{"compound": "Be₈P₂Se₅", "space_group": "P4₂/nmc, no. 137", "method": "HSE06", "calculated bandgap energy [eV]": 1.72}
{"compound": "Hf₂TaC₂N", "space_group": "P3m1, no. 156", "method": "PET-OMAD-S (machine-learned potential)", "single-crystal elastic constant C44 [GPa]": 196.2, "ν (Hill average)": 0.237, "isotropic aggregate V_P [km s⁻¹]": 5.908, "transverse acoustic velocity v_T in polycrystalline form [km s⁻¹]": 3.467, "Debye temperature Θ_D from the average sound velocity [K]": 506.4}
{"compound": "CaF2-type PtGa₂", "system": "pressure: 6 GPa", "method": "PBE", "D(E) averaged from about 0.2 eV below to about 0.2 eV above E_F [states/eV per atom]": 0.371, "average Fermi velocity [10⁵ m/s]": 10.80}
{"compound": "thallium monotelluride", "space_group": "Pm3̄m, no. 221", "method": "r2SCAN+rVV10", "heat of formation [eV atom⁻¹]": -0.10, "expt.": "TlTe (I4/mcm): formation enthalpy = -45 kJ/mol (at 298 K, by electromotive force measurements)"}
{"compound": "ThPb3", "space_group": "Pm-3m", "method": "r²SCAN", "resistivity ρ at 300 K [uOhm cm]": 26.2}
{"compound": "lanthanum nickel oxide La₃NiO₆", "space_group": "P2/m, no. 10", "method": "r²SCAN", "mass density [g/cm^3]": 6.39, "energy relative to competing phases [meV atom⁻¹]": 56, "E_coh per atom [eV atom⁻¹]": 6.38}
{"compound": "Ta-W-Nb compound TaWNb₂", "space_group": "F4̄3m, no. 216", "method": "PBE", "volume [Å³ per atom]": 17.5}
{"compound": "NaPtGe", "space_group": "Pnma", "method": "r²SCAN", "width of the photon-energy interval showing hyperbolic behaviour [eV]": 0.00, "C*": 7, "color coordinate L*": 81, "a*": -4, "CIELAB yellow-blue coordinate b*": 5, "minimum plasma frequency over polarization directions [eV]": 3.87}